Simulation summary

## TaAu3 [No. 187]
DFT (PBEsol) results
intrinsic resistivity at 300 K: 13.3 uOhm cm

## CaNi2P2 [I4/mmm]
r2SCAN meta-GGA results
intrinsic resistivity at 300 K: 14.0 uOhm cm

## Ti2Si [No. 71]
r2SCAN meta-GGA results
intrinsic resistivity at 300 K: 35.9 uOhm cm

## CaCu4Zn2 [No. 139]
DFT (PBEsol) results
intrinsic resistivity at 300 K: 10.7 uOhm cm

## niobium monoxide [No. 221]
r2SCAN meta-GGA results
intrinsic resistivity at 300 K: 19.0 uOhm cm
experimental value: resistivity = 21 μΩ cm (295 K)

## Fe15Ni [Pm-3m]
DFT (PBEsol) results
intrinsic resistivity at 300 K: 17.0 uOhm cm

## V6RhGa [Pm-3]
r2SCAN meta-GGA results
intrinsic resistivity at 300 K: 97.0 uOhm cm

## Sc5SeS4 [R-3m]
r2SCAN meta-GGA results
intrinsic resistivity at 300 K: 51.0 uOhm cm

## LaOsGe3 [No. 107]
PBEsol + SOC results
intrinsic resistivity at 300 K: 33.0 uOhm cm

## Y2SbTe [R-3m]
DFT (PBEsol) results
intrinsic resistivity at 300 K: 20.9 uOhm cm

## Pt7Ga [Fm-3m]
r2SCAN meta-GGA results
intrinsic resistivity at 300 K: 25.7 uOhm cm

## Sc2ZnIn [Fm-3m], on the lattice of Sc2ZnAl
DFT (PBEsol) results
intrinsic resistivity at 300 K: 27.9 uOhm cm